First-principles data

compound & symmetry & system & theory & remark & result & expt. \\
\hline
AgAlO2 & P63/mmc & - & AM05 & doubtful & directionally averaged hole effective mass (harmonic mean) 2.992 m_e & - \\
YScF₆ & Fm3̄m & - & r2SCAN meta-GGA & - & incompressibility 87 GPa & - \\
CaPtIn & Pnma & - & r2SCAN meta-GGA & - & absorption cross section per particle volume (C_abs/V) for a small sphere immersed in water, 400 to 700 nm 21 μm²/μm³; absorption cross section per particle volume (C_abs/V) for a small sphere immersed in water, 700 to 1350 nm 6.7 μm²/μm³ & - \\
CH₃KN₂O & Pbca & - & r²SCAN+rVV10 & - & second-order elastic constant C44 13.8 GPa; second-order elastic constant C55 17.6 GPa; second-order elastic constant C66 14.0 GPa & - \\
MnWN₂ & P6₃/mmc & - & r2SCAN meta-GGA & - & cell volume per atom 10.1 Å³ per atom & - \\
BaYbCdSb₂ & Cmc2₁ & - & HSE06 hybrid DFT & - & computed smallest direct band-gap energy Eg,dir 0.70 eV; computed E_gap with SO coupling 0.20 eV; computed minimum direct band gap with spin-orbit coupling 0.53 eV & - \\
Cu₂CdGeSe₂S₂ & Fmm2 & Ni replacing Cu & r²SCAN with HSE06 band edges & - & ZPL energy for hole capture by the 0 charge state 0.69 eV; lattice relaxation energy for hole capture by the 0 charge state 0.10 eV; peak photon energy emitted if hole capture by the 0 charge state is radiative 0.59 eV; 300 K emission peak width (FWHM) for capture of a VBM hole by the 0 charge state 0.17 eV & - \\
BaV₂P₂ & I4/mmm & - & r2SCAN meta-GGA & - & percentage of solar radiation absorbed by an opaque slab 56 %; daylight transmittance of a 10 nm film 42 %; mean imaginary dielectric constant ε₂ due to interband transitions at wavelengths of 800 to 2500 nm 24 & - \\
YbMg2Sb2 & P-3m1 & - & r²SCAN+rVV10 & - & product of resistivity and electron mean free path along the least favourable axis 750 ×10⁻¹⁶ Ω m² & - \\
copper oxyselenite-II & - & - & r2SCAN meta-GGA & - & computed band gap 1.20 eV & Cu2O(SeO3) (cubic chiral, P213): band gap 2.5 eV (single crystal, 15 K, spectroscopic ellipsometry) \\
Sn(100)/β-YF3-structured YF₃(010) interface & - & - & r²SCAN+rVV10 with HSE06 band edges & - & n-type Schottky barrier height 3.77 eV & - \\
Sr3Ga3N5 & P-1 & electrons & HSE06+SOC & - & Seebeck coefficient at 600 K and a carrier concentration of 1e+18 cm⁻³ -401 uV/K; Seebeck coefficient at 600 K and a carrier concentration of 1e+19 cm⁻³ -211 uV/K; Seebeck coefficient at 600 K and a carrier concentration of 1e+20 cm⁻³ -70 uV/K & - \\
TiSe₅ & Cmcm & (0 1 0) slab & r²SCAN+rVV10 & - & surface energy γ 0.14 J m-2 & - \\
Ti₅WSn₂ & I4/mmm & - & r2SCAN meta-GGA & - & net spin magnetisation including spin-orbit coupling 0.48 μB per formula unit & - \\
CaYNi4P4 & P4/mmm & - & r2SCAN meta-GGA & - & calcium 3d density of states at the Fermi energy per eV per calcium atom 0.18; yttrium 4d density of states at the Fermi energy per eV per yttrium atom 0.29; nickel 3d density of states at the Fermi energy per eV per nickel atom 0.46; phosphorus 3p density of states at the Fermi energy per eV per phosphorus atom 0.23 & - \\
LaNiAl₁₁ & C2/m & - & r2SCAN meta-GGA & - & real part of the dielectric constant at a wavelength of 633 nm -26; imaginary part of the dielectric function at 633 nm 28 & - \\
Li3Ta2BiO9 & P-3m1 & - & r2SCAN meta-GGA & - & electron effective mass 0.52 m_e & - \\
LaAgAs & P6̄m2 & - & RPA@r²SCAN & doubtful: it includes the strain energy of another functional's geometry & E_form -0.85 eV atom⁻¹ & - \\
C₂₇H₂₉NO₆S & P1 & - & r²SCAN+rVV10 & - & S quadrupolar coupling constant CQ (absolute value) 2.82 MHz; S NQR frequency ν_NQR (highest line) 1.46 MHz & - \\
LuRe2 & P63/mmc & (10-10) surface, 13.8 Å film & DFT (PBEsol) & - & work function 3.53 eV & - \\
Ti4RuRh3 & P4/mmm & neutral Ru vacancy, Ru-rich & r2SCAN meta-GGA & - & defect formation energy 2.05 eV & - \\
Cu3Au-type Zr₃In & - & - & r2SCAN meta-GGA & - & magnetic moment per atom 0.00 μB/atom & - \\
Rb₂ZnBiH & P2₁/m & - & r²SCAN+rVV10 & - & minimum zinc–hydrogen bond distance d_min 1.68 Å; minimum zinc–bismuth bond distance d_min 2.69 Å; minimum rubidium–hydrogen bond distance d_min 2.98 Å & - \\
BaIn₂P₂ & P2₁/m & temp. 600 K & r²SCAN+rVV10 & - & single-grain lattice thermal conductivity κl (a axis, 100 nm grain) 1.1 W/(m·K); single-grain lattice thermal conductivity κl (b axis, 100 nm grain) 1.8 W/(m·K); intragranular κ_lat along the c axis (grain size 100 nm) 0.75 W/(m·K) & - \\